Within r2SCAN meta-GGA, Mg$_{2}$Pt$_{2}$Zn$_{3}$ (space group C2/m) is found to have a mean atomic volume of 15.1 Å³ per atom.
Within HSE06 hybrid DFT, a sheet of YI3 (on the lattice of NpI3) is found to have an ionization potential (IP) of 6.38 eV.
tetragonal MoFeO4F (space group P4/nmm) was studied in r2SCAN+U, where its formation energy relative to the convex hull equals 10 meV/atom and its ρ equals 4.11 g/cm3.
Within PET-MAD-S 1.6 (machine-learned potential), Cd$_{2}$Mg$_{2}$S$_{3}$Se (space group Amm2) is found to have a lowest zone-centre optic mode frequency (negative when imaginary) of 42.10 cm-1, a lattice thermal conductivity at room temperature, averaged over x, y and z of 8.007 W/(m K) and a mean phonon thermal conductivity κ$_{ph}$ at room temperature, excluding phonon-isotope scattering of 8.314 W/(m K).
Within HSE06+BSE, Pb$_{3}$AsO$_{4}$F$_{3}$ (space group P1) is found to have an E$_{b}$ (lowest direct exciton) of 0.868 eV, an energy of the lowest optically active exciton of 4.140 eV and a 589 nm refractive index with excitonic contributions included of 2.096.
Cs3Hg2CdBr9 (space group P-3m1) was studied in r2SCAN+rVV10, where its Im ε$_{inter}$ at ħω = 0.5 eV equals 0.18, its Im ε$_{inter}$ at ħω = 0.75 eV equals 0.18, its Im ε$_{inter}$ at ħω = 1 eV equals 1.0, its Im ε$_{inter}$ at ħω = 1.25 eV equals 1.3, its Im ε$_{inter}$ at ħω = 1.5 eV equals 1.2 and its Im ε$_{inter}$ at ħω = 2 eV equals 1.3.
In the lab, C12H9NOS2 (P21/c) at ambient pressure shows a volume of 11.04 Å³/atom (100 K, diffraction). Within rVV10, C$_{12}$H$_{9}$NOS$_{2}$ (space group P2$_{1}$/c) (2 GPa) (remark: doubtful: the cell isn't fully relaxed) is found to have a mean atomic volume of 9.6 Å³ per atom.
Within r2SCAN meta-GGA, rhombohedral tetraboron carbide is found to have an effective mass of holes in the a–b plane of 1.2 m_0 and a c-axis hole mass m$_{h}$,c of 0.40 m_0.